First-principles data

1. tetragonal HfCo2Si2 in #139: PBEsol with spin–orbit coupling critical temperature for superconductivity with Coulomb parameter μ* = 0.10 0.00 K, critical temperature for superconductivity with Coulomb parameter μ* = 0.16 0.00 K
2. tetragonal TiSnO4 in #109, O self-interstitial (O_i): r2SCAN with HSE06 band edges (remark: further charges may be stable) E_ZPL (hole capture, initial charge -2) 2.06 eV, mean phonon energy E_ph for capture of a hole by the -2 charge state 46 meV, lower bound on the Huang–Rhys factor S for hole capture in charge state -2 27.7, classical hole capture barrier from the configuration coordinate diagram (initial charge -2) 0.12 eV, emission maximum assuming radiative hole capture by a center of charge -2 0.79 eV
3. Mg2NiRuSb2 in Ibam: r²SCAN Ni 3d partial density of states at the Fermi level per eV per Ni atom 0.57, Ru 4d partial density of states at the Fermi level per eV per Ru atom 0.89, Sb 5s partial density of states at the Fermi level per eV per Sb atom 0.018, Sb 5p partial density of states at the Fermi level per eV per Sb atom 0.44
4. cubic PmPdSb in #216: r2SCAN+rVV10 effective mass of electrons 0.54 m₀
5. TbFe6Ge4 in R-3m: r²SCAN (remark: 4f moments left out) maximum local magnetic moment 2.76 μ_B, magnetic polarization J 0.00 T, spin polarization ratio at the Fermi energy (absolute value) 0.00 %, E(lowest non-FM order) − E(FM) -16 meV per magnetic atom
6. tetragonal Ba2HfS4 in #139: GGA-PBEsol lowest optical phonon frequency at Γ (imaginary shown as negative) 36.67 cm⁻¹
7. K3Zn2F7 in I4/mmm: r²SCAN κ_L along the highest-κ direction at 300 K (r2SCAN, BTE) 2.37 W/mK
8. HfxSi1−xO2 (x = 0.975) in #14, random mixed crystal: r²SCAN mean Hf–O NN distance 2.15 angstrom, mean Si–O NN distance 2.04 angstrom
9. hexagonal CsSmO2 in #194: r²SCAN ionisation energy of a hydrogen-like donor 36.76 meV, effective donor Bohr radius a_D 10.7 angstrom, static relative permittivity ε_r screening a point charge 17.9
10. rhombohedral MnScSe3 in #148: r²SCAN single-crystal elastic constant C15 7.0 GPa
11. ZrNi9Sn2 in P4/mmm: r²SCAN Zr 4d partial density of states at the Fermi level per eV per Zr atom 0.11, Ni 3d partial density of states at the Fermi level per eV per Ni atom 0.33, Sn 5s partial density of states at the Fermi level per eV per Sn atom 0.028, Sn 5p partial density of states at the Fermi level per eV per Sn atom 0.17
12. MgZnS2 in R3m: r²SCAN (remark: signs depend on the cell's orientation) e15 component of the piezoelectric stress tensor 0.15 C m⁻², e22 component of the piezoelectric stress tensor 0.15 C m⁻², e31 component of the piezoelectric stress tensor 0.12 C m⁻², e33 component of the piezoelectric stress tensor -0.24 C m⁻²
13. trigonal CsKHfF6 in #149: r2SCAN+D3(BJ) V/N 22.5 Å^3/atom
14. monoclinic MnAl2Se2S2 in #5: HSE calculated E_g^dir 3.68 eV
15. monoclinic C12H10Br2Se2 in #4: r2SCAN+rVV10 shifted to the HSE06 gap long-wavelength refractive index 2.12, optical permittivity ε_opt 4.48, RI at 589 nm 2.31, Δn (long-wavelength limit) 0.233, Δn at 589 nm 0.359, E_onset (direct absorption, α = 1/μm) 2.46 eV
16. Nb3Si2 (110) [P4/mbm]/SrBi2O4 (100) [C2/m] junction: r2SCAN+rVV10 d_min (film–substrate) 1.63 angstrom, interfacial dipole energy 2.21 eV
17. rhombohedral La2GeCl2 in #166, (0001) in-plane biaxial strain of +2.4%, no out-of-plane cell relaxation: HSE06+D3 effective mass of electrons 0.46 m₀
18. orthorhombic Zr3Rh3Al in #63: r²SCAN density ρ 8.02 g/cc, signed distance to the hull of all other phases (positive above) 60 meV per atom, atomisation energy per atom 6.11 eV atom⁻¹, DOS(E_F) 0.70 per eV per atom
19. rhombohedral Al3O3N in #166, O vacancy defect (Vac_O), under the most favorable growth conditions for the defect: r2SCAN with HSE06 band edges defect formation enthalpy with the Fermi energy at midgap 1.67 eV
20. Rb2S (110) [Fm-3m]/BaO2 (001) [I4/mmm]: r2SCAN+rVV10 with HSE06 band edges ΔE_v (film relative to the substrate) 1.08 eV, ΔE_c (film relative to the substrate) 0.18 eV
21. ZrAuGaSn in Pmmm, neutral Ga-on-Au antisite, 32-atom cell, from the pure elements: r2SCAN+SOC (remark: doubtful) energy of formation 0.33 eV
22. akimotoite (MgSiO3) in #148: r²SCAN phonon frequency ω of the mode with the highest Raman intensity 796 cm⁻¹, area percentage of the strongest Raman peak 57, scattering efficiency of the strongest Raman-active phonon 14 ×10⁻⁹ per cm per sr, summed Raman efficiency ΣS_i (all peaks) 25 ×10⁻⁹ per cm per sr, isotropic average of the electronic dielectric tensor 3.00; vs observed: MgSiO3 (Pbca): electronic permittivity 2.69 (along b, 60 K, polarised infrared reflectance)
23. LaPt4Sn12 in Im-3: r²SCAN density of states at the Fermi level 0.51 per eV per atom
24. triclinic Ag7In3 in #2, neutral Ag vacancy defect (Vac_Ag) (site 1 of 4), periodic cell with 30 atoms: LDA electronic DOS in a window of about ±0.4 eV centered on the Fermi energy 0.308 states/eV per atom